Compound  Space group  Method  Remark  Result  measured
R-3m Bi2Se3(0001) on I41/a HfGeO4(001)  -  r2SCAN+rVV10  -  interface separation energy 0.31 J/m2; minimum interfacial distance 3.12 Å; interface dipole potential step ΔV -0.17 eV  -
sodium hexafluorobismuthate (NaBiF6)  P312  HSE06  -  softest optical mode frequency at q = 0 (negative if unstable) 71.88 cm^-1  -
Li2IBr  P3m1  r2SCAN+rVV10  -  iodine 5p occupation number per atom 5.7; mean energy of the filled iodine 5p states measured from the valence band edge -1.04 eV; bromine 4p occupation number per atom 5.7; mean energy of the filled bromine 4p states measured from the valence band edge -1.95 eV  -
Ca2WO5  C2  r2SCAN  -  electron Fröhlich coupling constant 4.82; electron-polaron binding energy Eb 390 meV; hole Fröhlich parameter αh 4.59; hole-polaron binding energy Eb 365 meV; effective longitudinal optical phonon frequency 75 meV  -
Ru2MnGe  Fm-3m  RPBE  -  m_spin(Mn) 3.11 Bohr magnetons  ordered moment = 3.8 μB (for Mn, neutron diffraction)
Y3Cu4Zn2  Amm2  r2SCAN  metallic, and in good metals electrons carry most of the heat  B/G 2.76; P-wave velocity VP 4.39 km/s; transverse sound velocity 2.17 km/s; average sound velocity 2.44 km/s; TD 275 K; κ_min 0.70 W/m-K  -
CdSiAs2(110) on ErAuSn(110)  -  r2SCAN+rVV10  -  interface separation energy 1.54 J/m2; minimum interfacial distance 2.56 Å; interface dipole potential step ΔV 0.55 eV  -
LiRu2(P2O7)2  P-1  HSE06  -  calculated minimum direct band gap 0.31 eV  -
Al2TiI6Br2  C2/m  r2SCAN+U+rVV10  -  energy above hull (E_hull) 0.0 meV atom⁻¹; ρ 4.09 g/cm^3; formation energy with SOC -0.928 eV/atom  -
BGGS (BaGa2GeS6)  P1  r2SCAN  -  ρ 3.80 g/cm^3; energy above the convex hull of competing phases -9 meV atom⁻¹; cohesive energy 4.04 eV/atom  BaGa2GeS6 (trigonal, R3): density = 3.902 g/cm³ (calculated from lattice parameters, X-ray)
CaRhN  P4_2/mmc  r2SCAN  -  a-axis length 3.730 Å; c lattice constant 6.980 Å  -
LiZrIrGe  F-43m  PBEsol  -  calculated direct gap Eg,dir 2.043 eV  -